How well do first-principles methods describe KAg2PS4 (I-42m)?

Band gap. Calculations give 2.86 eV with an optimally tuned hybrid with spin-orbit coupling, 1.23 eV with revTPSS, 5.28 eV with CAM-B3LYP+SOC, 2.24 eV with GW (G₀W₀@PBE), 2.38 eV with mBJ, 1.17 eV with DFT-PBEsol, 1.57 eV with r2SCAN+D3, 2.57 eV with B3LYP, on the r2SCAN structure, 2.81 eV with PBE0, 1.60 eV with DFT-r2SCAN, 0.97 eV with vdW-DF3-opt2, 2.27 eV with DFT-HSE06, 2.28 eV with HSE06, on the r2SCAN structure and 1.24 eV with DFT-PBE. In the lab it is 2.92 eV (optical gap, at an unstated temperature, from a Tauc plot).

Lattice constant a. Calculations give 6.423 Å with DFT (LDA), 6.619 Å with PBE0, 6.627 Å with DFT-r2SCAN, 6.696 Å with rVV10, 6.877 Å with vdW-DF2, 6.668 Å with r2SCAN-L, 6.597 Å with SCAN, 6.65 Å with revTPSS, 6.619 Å with DFT-HSE06, 6.596 Å with PBE+D3, 6.676 Å with optB88-vdW, 6.613 Å with DFT-PBE, 6.504 Å with DFT-PBEsol and 6.633 Å with r2SCANh. Experiment gives 6.647 Å (diffraction) and 6.598 Å (single crystal, 293 K, single-crystal X-ray diffraction).

Volume. Calculations give 25.04 Å³/atom with RPBE, 21.79 Å³/atom with PET-OMat-S+D3(BJ) (machine-learned potential), 20.95 Å³/atom with DFT (LDA), 22.66 Å³/atom with DFT-r2SCAN, 23.37 Å³/atom with PET-OMat-S (machine-learned potential), 22.06 Å³/atom with HSEsol, 23.79 Å³/atom with LAK, 23.2 Å³/atom with DFT-HSE06, 21.15 Å³/atom with PBEsol+D3, 22.02 Å³/atom with r2SCAN+D3, 23.14 Å³/atom with PBE0, 25.04 Å³/atom with vdW-DF2, 21.9 Å³/atom with PET-OMAD-S (machine-learned potential) and 22.6 Å³/atom with MS2. Measurements give 22.56 Å³/atom (diffraction).